DFT results

rhombohedral TlHg2Au4 [R-3m] | DFT-r2SCAN | total magnetic moment per atom: 0.00 μB/atom
tetragonal ordered Ta0.5Nb0.5Mo [P4/mmm] | PET-OMAD-S (machine-learned potential) | lowest optical-branch frequency at the BZ center (negative for an imaginary mode): 110.6 cm⁻¹
Li3N [P6/mmm] | DFT (LDA) | lowest optical-branch frequency at the BZ center (negative for an imaginary mode): -72.52 cm⁻¹
monoclinic Zn2NH2F3 [Cm] | r²SCAN+rVV10 | volumetric mass density: 3.90 g/cc | cohesion energy: 3.55 eV/atom
tetragonal HgNa2O2 [I4/mmm] | DFT-r2SCAN | volumetric mass density: 6.10 g/cc
rock-salt PbSe, (111) in-plane biaxial strain of -0.5% | PBE0 | theoretical direct band gap: 1.331 eV [measured: unstrained PbSe (rocksalt, Fm-3m): smallest direct gap 0.29 eV (300 K, direct)]
orthorhombic Be2Ru [Amm2], NM calculation | DFT-r2SCAN | volumetric mass density: 6.63 g/cc | cohesion energy: 4.74 eV/atom | total DOS at the Fermi energy: 0.424 per eV per atom
orthorhombic Ru3Pt [Pmmm] | DFT-PBEsol | volumetric mass density: 15.05 g/cc | mean NN distance: 2.625 Å | lattice parameter a: 2.680 Å | cell parameter along the b axis: 3.808 Å | cell parameter along the c axis: 5.385 Å | mean Ru-site bond distance (CN = 12): 2.682 Å
GaAl2Sb2As [I-4m2] | PET-OMAD-S (machine-learned potential) | C44: 38.99 GPa | VRH Poisson's ratio: 0.268 | Vickers hardness (empirical model): 4.499 GPa | longitudinal sound speed in the polycrystalline material: 4.534 km s⁻¹ | speed of sound (shear waves, polycrystal): 2.552 km s⁻¹ | Θ_D (elastic): 282.6 K
CsPbMoF6 [F-43m] | r²SCAN+U | volumetric mass density: 4.96 g/cc
wurtzite-kesterite ZnCu2GeO4 | DFT-r2SCAN | volumetric mass density: 5.78 g/cc | signed distance to the hull of all other phases (positive above): 138 meV atom⁻¹ | cohesion energy: 4.22 eV/atom
KSnP [P63/mmc] | DFT (LDA) | average DOS within approximately ±0.2 eV of the Fermi level: 0.530 states/eV per atom
tetragonal GePbC2 [P-4m2] | PBEsol+D3(BJ) | enthalpy of formation: 0.97 eV/atom
β-cristobalite SiO2 [I-42d], +1.5% biaxial strain in the (001) plane | DFT-PBE | theoretical bandgap: 5.81 eV [measured: unstrained SiO2 (phase not stated): band gap 9.0 eV (indirect)]
rhombohedral CdCuRa2 [R3m] | linear response in r²SCAN | e-ph coupling parameter λ from the r²SCAN meta-GGA: 0.32
InGaN2 [R3m], +0.5% uniaxial strain along [0001] | DFT-HSE06 | theoretical direct band gap: 1.274 eV [measured: In0.5Ga0.5N (alloy, wurtzite, P63mc): band gap 1.75 eV (film, 295 K, optical absorption)]
monoclinic Sn2Ni2La [P21/m] | DFT-PBE | compression modulus: 92 GPa
orthorhombic Cu2K2GeS4 [C222] | DFT-HSE06 | theoretical bandgap: 2.10 eV [measured: Cu2K2GeS4 (monoclinic): band gap 2.3 eV (single crystal)]
rhombohedral Zn8Rh9Y2 [R-3m] | DFT-r2SCAN | volumetric mass density: 9.03 g/cc | cohesion energy: 4.07 eV/atom | total DOS at the Fermi energy: 0.623 per eV per atom
monoclinic VTa3O10 [Pm] | DFT-PBEsol | lattice parameter a: 3.885 Å | cell parameter along the b axis: 3.783 Å | cell parameter along the c axis: 12.69 Å | conventional-cell β: 90.14 degrees
MnBi2Te4 [R-3m], sheet, 2 layers | DFT (LDA) | cleavage energy: 0.33 J/m2
cubic Pt2MgLi [Fm-3m] | DFT-r2SCAN | electrical resistivity at 300 K: 3.4 μΩ·cm
rock-salt KH | DFT-PBE | ε_∞ (isotropic average): 2.724 | mean long-wavelength refractive index: 1.650 | optical anisotropy Δn (n_e − n_o): 0.000 [measured: refractive index 1.453 (at 589 nm, 298 K)]
cubic AlAg2Sc [Fm-3m] | DFT-r2SCAN | enthalpy of formation: -0.33 eV/atom